First-principles data

| formula | space group | measured | method | result |
|---|---|---|---|---|
| UOTe | P4/nmm | band gap = 0 eV (a metal, no gap) | r2SCAN+rVV10 | calculated bandgap 0.00 eV |
| platinum disulfide/zirconium nitride bromide heterobilayer | - | - | r2SCAN+rVV10 | interfacial binding energy (Eb) 13.94 meV Å⁻²; interlayer distance d 3.427 Å; interface dipole Δ 0.099 eV |